Calculated properties

formula, space group, system, method, remark, result, measured
VCoNi, Cmcm, -, DFT (r2SCAN), -, DOS(E_F) 0.45 per eV per atom, -
Cu5Sn, R32, with the lattice vectors of Cu5Ge, DFT (r2SCAN), -, resistivity ρ at 300 K 5.3 μΩ·cm, unstrained Cu5Sn (phase not stated): resistivity 27.5 μΩ cm (298 K)
C13H9BrO, P-1, -, r²SCAN+rVV10, -, electron occupation of the 2p subshell per carbon atom 2.8; centroid of the occupied C 2p PDOS (E_VBM = 0) -4.33 eV; electron occupation of the 1s subshell per hydrogen atom 0.7; centroid of the occupied H 1s PDOS (E_VBM = 0) -5.35 eV; electron occupation of the 2p subshell per oxygen atom 4.6; centroid of the occupied O 2p PDOS (E_VBM = 0) -2.76 eV, -
amorphous Hf50Al39Si11 oxide, -, -, r²SCAN+rVV10, a learned potential made the glass, harmonic lattice specific heat C_V at 500 K 0.456 J g⁻¹ K⁻¹; harmonic lattice specific heat C_V at 600 K 0.476 J g⁻¹ K⁻¹, -
Hf2AgAu3, P4mm, -, DFT (r2SCAN), -, calculated energy gap 0.00 eV, -
hexagonal sodium antimonide, -, -, DFT-PBEsol, -, E_f -0.43 eV atom⁻¹, formation enthalpy -219.5 kJ/mol (298 K)
MgCrP, R-3m, -, DFT (r2SCAN), -, mass density 3.32 g/cm³; energy relative to the most stable decomposition products 205 meV per atom; cohesive energy (E_coh) 3.25 eV atom⁻¹, -
erbium, P63/mmc, -, AM05, -, effective isotropic shear modulus μ 31.1 GPa; tensile modulus (isotropic) 76.1 GPa; polycrystalline Poisson's ratio ν 0.223; elastic constant C11 86.1 GPa; elastic constant C12 24.4 GPa; elastic constant C13 24.0 GPa, "shear modulus 29.6 GPa (low reliability), Young's modulus 69.9 GPa (hexagonal), Poisson's ratio 0.238 (hcp), C11 86.3 GPa (hcp, single crystal, 298 K), C12 29.29 GPa (hcp, 300 K), C13 22.6 GPa (295 K, measured values compiled by Hearmon)"
In3PS3, Pmn21, -, r²SCAN+rVV10, -, ΔE(VB1–VB2) 0.03 eV, -
BaPt, P63/mmc, -, DFT (r2SCAN), -, (1/ρ)(dρ/dT) at 300 K 0.34 % per K; resistivity ρ at T = 77 K 6.4 μΩ·cm; lowest 8 nm nanowire resistivity among the three axes at 300 K 61 μΩ·cm; current-weighted MFP at 300 K 19 nm; Drude relaxation time at 300 K 32 fs; electronic part of the thermal conductivity at 300 K derived from the electrical resistivity via the W–F law 26 W/m·K, -
YbCu2Si2, I4/mmm, -, DFT (r2SCAN), -, width of the hyperbolic region 0.00 eV; average interband ε₂ between 800 and 2500 nm 36, -
UP2S6, P42/m, -, r²SCAN+rVV10, -, electric field gradient V_zz at P 0.94 ×10²¹ V/m²; electric field gradient asymmetry η at the phosphorus nucleus 0.11, -